First-principles data

At the MS-B86bl level, ScInAlN3 (#156) (at p = 2 GPa) shows a theoretical smallest direct gap of 2.548 eV.

According to r²SCAN, MgPt2Al9 (#141) has a real relative permittivity (n² − k²) at 633 nm of -13 and an imaginary dielectric function ε2(633 nm) of 33.

Experimentally, Tb2O2S (P-3m1) has a formation enthalpy of -1763 kJ/mol (powder, average of compiled experimental values). According to r²SCAN, Tb2O2S (P-3m1) has a formation energy per atom of -3.54 eV per atom.

According to r²SCAN, YAu4GaAl2 (#166) has a real relative permittivity (n² − k²) at 633 nm of -5.4 and an imaginary dielectric function ε2(633 nm) of 25.

At the r²SCAN level, LaNi2Si (R-3m) shows a hyperbolic bandwidth of 0.00 eV and an absorptive part ε2 of the interband dielectric function averaged from 800 to 2500 nm of 26.

At the PET-OMAD-S+D3(BJ) (machine-learned potential) level, BeZn4S4Se (#160) shows a lowest optical-branch frequency at the BZ center (negative for an imaginary mode) of 42.63 cm⁻¹.

At the HSE level, a nearest-neighbor Sn_{Si}–Ga_{Si} pair in alpha-quartz silicon dioxide shows an association energy (positive if bound) for Ga_{Si}^{0} + Sn_{Si}^{0} → (Ga_{Si}-Sn_{Si})^{0} of 0.16 eV and an association energy (positive if bound) for Ga_{Si}^{-} + Sn_{Si}^{0} → (Ga_{Si}-Sn_{Si})^{-} of -0.05 eV.

According to HSE06 + spin-orbit coupling, conduction electrons in CaNbO4 (#2) has a thermoelectric power at 900 K and a carrier density of 1e+18 cm⁻³ of -796 μV K⁻¹, a thermoelectric power at 900 K and a carrier density of 1e+19 cm⁻³ of -598 μV K⁻¹, a thermoelectric power at 900 K and a carrier density of 1e+20 cm⁻³ of -400 μV K⁻¹ and a thermoelectric power at 900 K and a carrier density of 1e+21 cm⁻³ of -204 μV K⁻¹.

At the r²SCAN level, La8Rh3Au3N (#166) shows an elastic tensor component C11 of 85.6 GPa, an elastic tensor component C12 of 49.9 GPa, an elastic tensor component C13 of 46.7 GPa, an elastic tensor component C33 of 84.3 GPa, an elastic tensor component C44 of 22.8 GPa and an elastic tensor component C14 of -4.7 GPa.

According to r²SCAN, strontium iron niobate (#87) (remark: not the ground state; doubtful) has an effective mass of electrons of 0.79 m_e.

According to r²SCAN, the (110) surface of GdB12 (Fm-3m) (ending in half a plane of GdB2 over 5 B) has a perpendicular relaxation of the outermost boron atoms away from the slab's central plane of -0.15 angstrom and a perpendicular relaxation of the outermost gadolinium atoms away from the slab's central plane of -0.07 angstrom.

According to r²SCAN, thallium(I) dichromate (#2) has a theoretical electronic band gap of 2.28 eV.